{"formula": "ordered Mg₂In₂.₅Ga₀.₅", "sg": "P-1, no. 2", "xc": "r2SCAN meta-GGA", "volume [Å³ per atom]": 22.6}
{"formula": "MgAs₂O₆", "sg": "C2/m, no. 12", "xc": "SevenNet-l3i5 (machine-learned potential)", "volume [Å³ per atom]": 13.2}
{"formula": "Ba₃Os₄O₁₂", "sg": "Im-3m, no. 229", "xc": "r2SCAN meta-GGA", "volume [Å³ per atom]": 13.1}
{"formula": "ZnAgGaSe₂S", "sg": "P1, no. 1", "xc": "PET-OMat-S (machine-learned potential)", "volume [Å³ per atom]": 23.9}
{"formula": "LiHfNO", "sg": "Pmmn, no. 59", "xc": "AM05", "volume [Å³ per atom]": 10.5}
{"formula": "Tl₃In(AsO₄)₂", "sg": "C2/m, no. 12", "xc": "r2SCAN meta-GGA", "volume [Å³ per atom]": 16.3}
{"formula": "NbAu₂Zn₃", "sg": "P4/mmm, no. 123", "xc": "GGA-PBEsol", "volume [Å³ per atom]": 15.4}
{"formula": "Ba2Ir2Al7Cd", "sg": "P2/m", "xc": "GGA-PBEsol", "volume [Å³ per atom]": 21.4}
{"formula": "ScMg₄Ag₅", "sg": "P4/mmm, no. 123", "xc": "r2SCAN meta-GGA", "volume [Å³ per atom]": 18.4}
{"formula": "Sr₅Ca₃N₄Se", "sg": "Cm, no. 8", "xc": "GGA-PBEsol", "volume [Å³ per atom]": 24.9}
{"formula": "SrPb2S3", "sg": "P-3m1", "xc": "r2SCAN meta-GGA", "volume [Å³ per atom]": 27.1}
{"formula": "C₂₀H₁₈Cl₄N₈Pd₂", "sg": "P-1, no. 2", "xc": "r²SCAN+rVV10", "volume [Å³ per atom]": 11.0}
{"formula": "Cr₂RuC", "sg": "R3m, no. 160", "xc": "r2SCAN meta-GGA", "volume [Å³ per atom]": 10.7}
{"formula": "C₁₆H₁₆Se₂", "sg": "P2₁/c, no. 14", "xc": "r²SCAN+rVV10", "volume [Å³ per atom]": 9.3}
{"formula": "Rb7H5Cl", "sg": "Cmcm", "xc": "r²SCAN+rVV10", "volume [Å³ per atom]": 32.2}
{"formula": "K2CuGaF6", "sg": "C2/m", "xc": "PBEsol+D3(BJ)", "volume [Å³ per atom]": 17.5}
{"formula": "sulvanite Cu3NbTe4", "sg": "P-43m", "xc": "r²SCAN+rVV10", "volume [Å³ per atom]": 25.8}
{"formula": "CaCd₃Al", "sg": "I4mm, no. 107", "case": "P = 2 GPa", "xc": "GGA-PBEsol", "volume [Å³ per atom]": 22.5}
{"formula": "LiSr₂Ge₃", "sg": "Fddd, no. 70", "xc": "r²SCAN+rVV10", "volume [Å³ per atom]": 24.6}
{"formula": "γ-CuTi-type TiAg", "case": "under uniaxial strain of +2.4% in the [110] direction", "xc": "HSE06 hybrid DFT", "volume [Å³ per atom]": 17.4, "experiment": "unstrained TiAg (P4/mmm): volume 17.17 Å³/atom (diffraction)"}
{"formula": "K₁₇Fe₅O₁₆", "sg": "Cm, no. 8", "xc": "r²SCAN+U", "volume [Å³ per atom]": 18.4}
{"formula": "PdAuZn", "sg": "Cm", "case": "-2.25% biaxial strain in the (001) plane", "xc": "r2SCAN meta-GGA", "volume [Å³ per atom]": 15.0}
{"formula": "TmScRh₂Te₂", "sg": "P-4m2, no. 115", "xc": "r²SCAN+rVV10", "volume [Å³ per atom]": 21.1}
{"formula": "KB3O5", "sg": "P21/c", "xc": "PBE0", "volume [Å³ per atom]": 12.3}
{"formula": "SrGeBr6", "sg": "Fm-3m", "xc": "PBEsol+D3(BJ)-ATM", "volume [Å³ per atom]": 39.5}
{"formula": "Fe₃RuS₈", "sg": "R-3, no. 148", "xc": "r²SCAN+rVV10", "volume [Å³ per atom]": 13.5}
{"formula": "BeO", "sg": "F-43m, no. 216", "case": "(110)-plane biaxial strain: +1%", "xc": "GGA-PBEsol", "volume [Å³ per atom]": 6.9, "experiment": "unstrained BeO (P63mc): volume 6.90 Å³/atom (diffraction)"}
{"formula": "SrPdSn3", "sg": "I4mm", "xc": "HSE12", "volume [Å³ per atom]": 26.1, "experiment": "volume 25.77 Å³/atom (diffraction)"}
{"formula": "Hg₂Zn₄S₅Se", "sg": "R3m, no. 160", "case": "(0001)-plane biaxial strain: +1%", "xc": "CAM-B3LYP", "volume [Å³ per atom]": 22.8}
{"formula": "TaZnAl₂", "sg": "P4/mmm, no. 123", "xc": "MS2", "volume [Å³ per atom]": 15.1}
{"formula": "Ca₅Ga₂P₄", "sg": "Cmce, no. 64", "xc": "r2SCAN meta-GGA", "volume [Å³ per atom]": 27.2}
{"formula": "SrCuTeF", "sg": "P4/nmm, no. 129", "case": "under uniaxial strain of -2.4% in the [100] direction", "xc": "rev-vdW-DF2", "volume [Å³ per atom]": 20.7}